First-principles data

With a learned potential, harmonic, on a structure that the potential relaxed and DFT didn't, we obtain for F6GaLiRb2 [Fm-3m, cubic] a ratio of the lowest phonon gap's upper edge to its lower (1 if there is no gap) by a learned potential of 1.05, a zero-point energy by a learned potential of 45.0 meV per atom and a vibrational entropy at 298 K by a learned potential of 270 J/(mol K). With a learned potential, harmonic, on a structure that the potential relaxed and DFT didn't, we obtain for Na2O3Sn2 [P1, triclinic] (element: Na) a ratio of the lowest phonon gap's upper edge to its lower (1 if there is no gap) by a learned potential of 1.12, a zero-point energy by a learned potential of 47.0 meV per atom, a vibrational entropy at 298 K by a learned potential of 199.5 J/(mol K) and a mean frequency of Na's vibrations by a learned potential of 173 cm⁻¹. With GGA-PBEsol, we obtain for Ag2InMg [Fm-3m, cubic] a lowest optical phonon at the zone centre (negative if imaginary) of 86.29 cm⁻¹, a mean linear thermal expansion coefficient at 300 K of 23.00 10⁻⁶/K, a mean Grüneisen parameter at 300 K of 2.607, a heat capacity at constant pressure at 300 K of 102.28 J/(mol K) and an entropy at 298.15 K of 174.84 J/(mol K). With PET-OMAD-S (machine-learned potential), we obtain for alpha-GeTe a lowest optical phonon at the zone centre (negative if imaginary) of 76.54 cm⁻¹, a mean linear thermal expansion coefficient at 300 K of 11.94 10⁻⁶/K, a thermal expansion coefficient across the c axis at 300 K of 18.96 10⁻⁶/K, a thermal expansion coefficient along the c axis at 300 K of -2.108 10⁻⁶/K, a mean Grüneisen parameter at 300 K of 0.895 and a heat capacity at constant pressure at 300 K of 49.22 J/(mol K). In experiments on it, the linear thermal expansion coefficient is 23 10⁻⁶/K (298 K) and the heat capacity is 52 J/(mol K). With r2SCAN+rVV10, harmonic, at constant volume, we obtain for AuBa2N [P63/mmc, hexagonal] a harmonic heat capacity at 298 K by r2SCAN of 96.0 J/(mol K). Calculations on OsSbTa [F-43m, cubic] with r2SCAN, quasi-harmonic to first order, at constant pressure yield a heat capacity at constant pressure at 300 K by r2SCAN of 71.7 J/(mol K). Calculations on As2HNa2Ti2 [I4/mmm, tetragonal] (element: H) with PBEsol, harmonic yield a ratio of the lowest phonon gap's upper edge to its lower (1 if there is no gap) by PBEsol of 1.58, a zero-point energy by PBEsol of 54.9 meV per atom, a vibrational entropy at 298 K by PBEsol of 186.9 J/(mol K), a mean frequency of H's vibrations by PBEsol of 977 cm⁻¹, a mean force constant of H by PBEsol of 63 N/m and a root-mean-square displacement of H along one axis at 0 K by PBEsol of 0.1422 Å. Calculations on ε-In2S3 with GGA-PBEsol yield a lowest optical phonon at the zone centre (negative if imaginary) of 61.08 cm⁻¹, a mean linear thermal expansion coefficient at 300 K of 9.069 10⁻⁶/K, a mean Grüneisen parameter at 300 K of 1.239, a heat capacity at constant pressure at 300 K of 116.50 J/(mol K) and an entropy at 298.15 K of 162.75 J/(mol K). Experiment gives In2S3 (I41/amd) a heat capacity of 118 J/(mol K) (298.15 K) and a standard entropy of 163.6 J/(mol K) (298.15 K). Experiment gives In2S3 (tetragonal beta, ordered-vacancy defect spinel, I41/amd) a linear thermal expansion coefficient of 11.7 10⁻⁶/K (in the basal plane, 309 to 704 K, temperature-dependent synchrotron powder XRD). With PET-OMAD-S (machine-learned potential), we obtain for cubic BaCl2 [Fm-3m] a mean linear thermal expansion coefficient at 300 K of 30.51 10⁻⁶/K, a mean Grüneisen parameter at 300 K of 2.313, a heat capacity at constant pressure at 300 K of 77.31 J/(mol K) and an entropy at 298.15 K of 127.71 J/(mol K). In experiments on BaCl2 (C23, Pnma), the standard entropy is 125 J/(mol K) (298 K). In experiments on BaCl2 (Pnma), the heat capacity is 75.1 J/(mol K) (298.15 K). With PBEsol, quasi-harmonic to first order, at constant pressure, with the electrons' part, if any, we obtain for AgSn3Zr5 [P63/mcm, hexagonal] a heat capacity at constant pressure at 300 K by PBEsol of 223.2 J/(mol K). With a learned potential, quasi-harmonic to first order, at constant pressure, on a structure that the potential relaxed and DFT didn't, we obtain for MnNi3O4 [C2/m, monoclinic] a heat capacity at constant pressure at 300 K by a learned potential of 165.6 J/(mol K). Calculations on AlCl6Cs2Li [Fm-3m, cubic] with PBEsol, harmonic yield a ratio of the lowest phonon gap's upper edge to its lower (1 if there is no gap) by PBEsol of 1.24, a zero-point energy by PBEsol of 27.1 meV per atom, a vibrational entropy at 298 K by PBEsol of 387 J/(mol K) and a harmonic heat capacity at 298 K by PBEsol of 237 J/(mol K).